First-principles data

Q: What does DFT-r2SCAN give for orthorhombic La4Zn3O9 [Pnma, no. 62]?
A: The number of 5d electrons per lanthanum atom in filled states is 1.2, the DOS-weighted average of E − E_VBM over occupied La 5d states is -3.96 eV, the number of 4f electrons per lanthanum atom in filled states is 0.2, the DOS-weighted average of E − E_VBM over occupied La 4f states is -3.06 eV, the number of 3d electrons per zinc atom in filled states is 9.9 and the DOS-weighted average of E − E_VBM over occupied Zn 3d states is -5.89 eV.

Task: estimate the r2SCAN+rVV10 result for non-crystalline Si–Al–B–O (21.4 at.% Si, 9.6 at.% Al, 4.6 at.% B and 64.3 at.% O) (remark: a learned potential made the glass).
Answer: gravimetric density 2.331 g/cm3, Young's modulus of elasticity 70.974 GPa, mean cation coordination number 3.920, mean nearest-neighbour bond distance 1.636 Å and formation energy E_f -2.946 eV per atom

Task: estimate the DFT-r2SCAN result for orthorhombic ScO [Pmmn, no. 59].
Answer: energy below which phonons contribute half of the electrical resistivity at 77 K 22 meV

Task: estimate the DFT-r2SCAN result for a neutral O vacancy in eta-Ti3Cu3O (O-rich growth conditions).
Answer: defect formation enthalpy ΔHf 5.93 eV

Task: estimate the r2SCAN+rVV10 with HSE06 band edges result for a Se vacancy in tetragonal Mg2TeSe [I-42d, no. 122] (remark: further charges may be stable).
Answer: zero-phonon energy for electron capture at a centre of charge +2 1.69 eV, lattice relaxation energy for electron capture by the +2 charge state 1.00 eV, mean phonon energy of the q → q − 1 electron-capture transition with q = +2 14 meV, lower-bound estimate of the Huang–Rhys parameter S for electron trapping in charge state +2 69.3, classical electron capture barrier ΔEb (initial charge +2) 0.12 eV and photoluminescence peak energy for radiative recombination of a conduction-band electron with the defect in charge state +2 0.69 eV

Q: What does DFT-r2SCAN give for cubic FeCoNiAl [F-43m, no. 216] (remark: metallic, and in good metals electrons carry most of the heat)?
A: The Pugh's ratio B/G is 1.94, the longitudinal sound velocity is 6.57 km/s, the transverse elastic wave velocity vt is 3.63 km/s, the average sound velocity is 4.05 km/s, the characteristic Debye temperature Θ is 531 K and the κ_min is 1.5 W/(m·K).

Q: What does r2SCAN+rVV10 give for P63/mmc Ru(10-10) on Pmc21 AlGaN2(010) [wurtzite (10-10)], fit 2?
A: The shortest interfacial contact distance is 2.00 Å and the dipole potential step across the interface is 0.181 eV.

Q: What does DFT-r2SCAN give for tetragonal Ba2Au4ZnSn3 [P-4m2, no. 115]?
A: The barium electric field gradient (Vzz) is -1.83 ×10²¹ V/m², the EFG asymmetry (Ba) is 0.15, the Ba quadrupolar coupling constant CQ (absolute value) is 10.4 MHz, the highest ν_NQR(Ba) is 5.23 MHz, the zinc electric field gradient (Vzz) is 4.21 ×10²¹ V/m² and the EFG asymmetry (Zn) is 0.00.

Task: estimate the HSE06+D3 result for N2O [Pnma] (at 8 GPa).
Answer: longest O bond length in the first coordination shell 1.183 Å and volume strain εV -31.24 %

Q: What does r2SCAN shifted to the HSE06 gap give for RbAlH2 [Pnma]?
A: The static refractive index n(0) is 2.16, the ε∞ is 4.64, the index of refraction n for 589 nm light is 2.84, the optical birefringence (λ → ∞) is 0.671, the optical anisotropy Δn (589 nm) is 2.057 and the direct absorption onset at α = 1 μm⁻¹ is 1.81 eV.

Task: estimate the DFT-r2SCAN result for cubic Cs2PdF6 [Fm-3m, no. 225].
Answer: stiffness matrix element C11 27.0 GPa, stiffness matrix element C12 12.8 GPa and stiffness matrix element C44 7.4 GPa

Task: estimate the DFT-r2SCAN result for the monoclinic Sr2ScIrO6(11-1) surface [C2/m, no. 12] (terminated by O over ScIrO2).
Answer: work function Φ 4.42 eV

Q: What does r2SCAN+rVV10 give for triclinic C13H11NO3S [P-1, no. 2]?
A: The energy above the ground-state hull is 227 meV/atom, the energy of cohesion is 5.10 eV per atom and the volumetric mass density is 1.56 g/cm3.

Task: estimate the r2SCAN+rVV10 with HSE06 band edges result for Pd(111) on HfO2(210) (polar orthorhombic hafnia structure).
Answer: Schottky barrier height for electrons 3.39 eV

Q: What does DFT-HSE06 give for hexagonal KSnAs [P63mc, no. 186]?
A: The computed electronic band gap is 0.84 eV.
Experimentally, it has an optical gap of 0.65 eV (from a Tauc plot for an indirect gap, at an unstated temperature, by diffuse reflectance).

Task: estimate the DFT-HSE06 result for tetragonal ZnFe7N2 [I4/mmm, no. 139].
Answer: V/N 11.5 A^3/atom

Task: estimate the r2SCAN+U result for CuWO4 [P21/c].
Answer: copper electric field gradient (Vzz) -16.7 ×10²¹ V/m², EFG asymmetry (Cu) 0.49, Cu quadrupolar coupling constant CQ (absolute value) 88.7 MHz, highest ν_NQR(Cu) 46.1 MHz, tungsten electric field gradient (Vzz) -57.6 ×10²¹ V/m² and EFG asymmetry (W) 0.29

Task: estimate the DFT-r2SCAN result for the rhombohedral Hf3Zr9O4(11-23) surface [R32, no. 155].
Answer: surface energy γ 1.93 J m-2

Task: estimate the r2SCAN+rVV10 result for SrLa2Br8 [C2/m].
Answer: effective DOS Nv (T = 300 K) 6e+19 per cm³ and E(VB) − E(VB−1) 0.12 eV

Q: What does DFT-r2SCAN give for orthorhombic Mn2Ni5Ge [Pbam, no. 55]?
A: The largest atomic magnetic moment is 3.63 μ_B, the μ_0M_s is 1.29 T, the unsigned degree of spin polarisation at EF is 0.00 % and the energy of the lowest non-ferromagnetic order relative to the ferromagnetic state is 40 meV per magnetic atom.

Task: estimate the DFT-r2SCAN result for the orthorhombic Hf5Co2Sb2(001) surface [Cmcm, no. 63] (ISPIN = 1).
Answer: work function Φ 4.52 eV

Task: estimate the DFT-HSE06 result for the cubic NbRhCoGa(110) surface [F-43m, no. 216] (6.4 Å thin film).
Answer: net magnetic moment μ 0.22 Bohr magnetons per atom

Task: estimate the DFT-r2SCAN result for monoclinic Cm4VO4Se4 [C2/m, no. 12].
Answer: energy above the ground-state hull 0.0 meV/atom, energy of cohesion 5.84 eV per atom, volumetric mass density 9.00 g/cm3, total magnetization 0.00 μB per formula unit and E_form (SOC) -2.644 eV per atom

Q: What does r2SCAN with spin–orbit coupling give for LaAgZnAs2 [P3m1] (remark: The undoped crystal's own electrons and holes change the coefficient by 10 μV/K or more up to 10¹⁸ per cm³ at 600 K and up to 10¹⁹ at 900 K, and the second set's often at heavier doping and lower temperature too. Those values hang on the gap, and on giving electrons and holes the same relaxation time. r2SCAN usually makes a gap too narrow. HSE06 gives these bands a gap of 0.71 eV)?
A: The S (undoped, τ ∝ 1/DOS, 300 K) is -3 μV/K, the S (undoped, τ ∝ 1/DOS, 600 K) is 138 μV/K and the S (undoped, τ ∝ 1/DOS, 900 K) is 160 μV/K.

Q: What does SevenNet-0 (machine-learned potential) give for NiGe2 [Pnnm]?
A: The formation energy from the elements is -0.18 eV per atom.

Task: estimate the DFT-r2SCAN result for rhombohedral Pa2O4Se [R-3m, no. 166].
Answer: computed direct gap Eg^dir 1.20 eV and computed band gap in the presence of spin-orbit coupling 0.63 eV

Q: What does DFT-r2SCAN give for a neutral Ga vacancy in rhombohedral CrGaB2O6 [R-3, no. 148] (40-atom supercell)?
A: The total spin magnetic moment of the cell is 9 μ_B and the maximum atom-resolved spin moment is 2.857 μ_B.

Q: What does r2SCAN with HSE06 band edges give for N replacing S in orthorhombic ZnBe2S3 [Fdd2, no. 43] (16b site (0.02, 0.42, 0.62), under growth conditions most favorable to the defect)?
A: The defect formation enthalpy with the Fermi energy at midgap is 1.18 eV.

Task: estimate the DFT-r2SCAN result for orthorhombic MoPt2 [Cmcm, no. 63].
Answer: mean net atomic charge of Mo from Bader analysis 1.08 e and mean net atomic charge of Pt from Bader analysis -0.54 e

Q: What does DFT-r2SCAN give for NaSr2AlP3 [C2/m] (at 600 K)?
A: The median mean free path of heat carriers is 12 nm, the median phonon group velocity (heat-carrying modes) is 2.8 km/s and the thermal-conductivity-weighted median phonon lifetime is 3.9 ps.

Task: estimate the DFT-HSE06 result for O vacancy in Ti3GeO8 [C222] (site 4h at 0 0.3 0.5) (remark: further charges may be stable).
Answer: (+/2+) CTL above the VBM 3.89 eV, (+/2+) CTL below the CBM 0.07 eV, (0/+) CTL above the VBM 3.95 eV and (0/+) CTL below the CBM 0.02 eV

Q: What does DFT-r2SCAN give for monoclinic Pd4PtAg3 [C2/m, no. 12]?
A: The imaginary part of the interband dielectric function at 3 eV is 9.7 and the imaginary part of the interband dielectric function at 5 eV is 5.0.